Computed values

1. monoclinic Au₃BiO₆ (space group C2/m, monoclinic), at 300 K: r2SCAN median free path (heat carriers) 15 nm, median speed (heat carriers) 2.2 km/s, median lifetime (heat carriers) 6.7 ps
2. orthorhombic HfS₃ (space group Cmcm, orthorhombic), P-on-S substitution (P_S), site 8g at 0.2 0.91 0.25: r²SCAN+rVV10 with HSE06 band edges (remark: further charges may be stable) unpaired electrons (charge +3) 0.00, unpaired electrons (charge +1) 0.00, unpaired electrons (charge 0) 1, unpaired electrons (charge -1) 0.00
3. tetragonal Au₄HfSc (space group P4/mmm, tetragonal): r2SCAN elastic constant (C11) 189 GPa, elastic constant (C12) 145 GPa, elastic constant (C13) 106 GPa, elastic constant (C33) 292 GPa, elastic constant (C44) 67.7 GPa, elastic constant (C66) 104 GPa
4. monoclinic BrFrI₂Na₂ (space group Cm, monoclinic): PBEsol bulk modulus 14 GPa
5. rhombohedral Sr₂NI(101̄4) deposited on rhombohedral RbHoSe₂(101̄4): r²SCAN+rVV10 with HSE06 band edges (remark: 4f levels left out) valence offset (film less substrate) -1.01 eV, conduction offset (film less substrate) -0.78 eV
6. orthorhombic Bi₂CaO₉Ta₂, Pb-on-Bi substitution (Pb_Bi): r²SCAN with HSE06 band edges zero phonon line (electron capture at charge 0) 3.14 eV, relaxation energy (electron capture at charge 0) 1.01 eV, mean phonon energy (electron capture at charge 0) 53 meV, lower bound on the Huang Rhys factor (electron capture at charge 0) 19.0, classical barrier to nonradiative capture (electron capture at charge 0) 1.12 eV, emission peak if radiative (electron capture at charge 0) 2.13 eV
7. melt-quenched amorphous Al₀.₇₆Zr₀.₁₉Ti₀.₀₅O₁.₆₂: r²SCAN+rVV10 (remark: a learned potential made the glass) Cahill-Pohl minimum thermal conductivity at 300 K 1.3 W/(m K), Cahill-Pohl minimum thermal conductivity at high temperature 1.7 W/(m K), longitudinal speed of sound 7.37 km/s, transverse speed of sound 3.96 km/s
8. NiRhPd (space group Pmm2): r2SCAN states at the Fermi level 1.16 per eV per atom
9. monoclinic FePSe (space group P2₁/c, monoclinic), holes: r²SCAN + SOC (remark: The undoped crystal's own electrons and holes change the coefficient by 10 μV/K or more up to 10¹⁹ per cm³ at 900 K, and the second set's often at heavier doping and lower temperature too. Those values, of which some even have their sign reversed, hang on the gap, and on giving electrons and holes the same relaxation time. r2SCAN usually makes a gap too narrow) highest power factor over relaxation time (300 K) 26 ×10¹⁰ W/(m K² s), highest power factor over relaxation time (600 K) 27 ×10¹⁰ W/(m K² s), highest power factor over relaxation time (900 K) 25 ×10¹⁰ W/(m K² s)
10. monoclinic C₁₀H₁₅NO₂S (space group P2₁, monoclinic): r²SCAN+rVV10 shifted to the HSE06 gap refractive index at 589 nm (along b) 1.63, refractive index at 589 nm (at 15° from a) 1.63, refractive index at 589 nm (at 10° from c) 1.71
11. bcc Mo(111) deposited on hexagonal LaCu₂(0001): r²SCAN+rVV10 work of separation 4.32 J/m², shortest distance across 2.47 Å, contact potential -0.31 eV
12. ZrGe on InP(110): r²SCAN with HSE06 band edges (remark: this method failed its lab check) electron barrier 0.30 eV, hole barrier 1.03 eV
13. tetragonal Co₂N₄Sr₅ (space group P4/ncc, tetragonal), (001)-oriented surface, terminated by 4 Sr, with 4 N beneath: r2SCAN (remark: The ionisation energy lies outside the usual range, so it may be wrong) calculated gap at face 0.23 eV
14. tetragonal BaFPZn (space group P4/nmm, tetragonal), Zn-site vacancy (V_Zn), in the growth that favours it most: r²SCAN with HSE06 band edges formation energy with Fermi level in mid gap 1.20 eV
15. VFeBeAl (space group F-43m): r2SCAN volume 11.1 Å³ per atom
16. orthorhombic AlCo₅Sc₆ (space group Immm, orthorhombic): r2SCAN energy of formation -0.32 eV per atom
17. orthorhombic ordered LaGe₀.₅Si₀.₅ (space group Cmc2₁, orthorhombic): r2SCAN permittivity at 633 nm (ε1) 5.7, permittivity at 633 nm (ε2) 16
18. CaIn2Ga4 (space group Cmcm): r2SCAN quadrupole coupling size (In) 239 MHz, highest NQR line (In) 39.1 MHz
19. tetragonal CuFeIn₂Ir₂Ti₂ (space group P4̄m2, tetragonal): r2SCAN resistivity times mean free path along worst axis 19.3 ×10⁻¹⁶ Ω m²
20. orthorhombic CGe₂Si₂Zr (space group Imm2, orthorhombic): r2SCAN volume 18.7 Å³ per atom
21. orthorhombic As₄Ba₂Sr (space group Fdd2, orthorhombic), electron trapped by its own lattice distortion: r²SCAN+rVV10 (remark: no self-trapped carrier was found) trapping energy 0.00 eV
22. BiInIrO6 (space group P-31c), at 300 K: r2SCAN lattice thermal conductivity within one 100 nm grain (a) 1.6 W/(m K), lattice thermal conductivity within one 100 nm grain (b) 1.6 W/(m K), lattice thermal conductivity within one 100 nm grain (c) 1.7 W/(m K)
23. hexagonal Pu (space group P6₃/mmc, hexagonal): r2SCAN energy of formation 0.03 eV per atom
24. CrAu4 (space group I4/m): r2SCAN largest atomic moment 3.78 μB, magnetisation 0.00 T, size of the spin polarisation at Fermi level 0.00 %, lead of parallel spins over the best other order -98 meV per magnetic atom [experimental value: ordered moment = 3.2 μB (Au4X structure, for Cr, literature magnetic measurement)]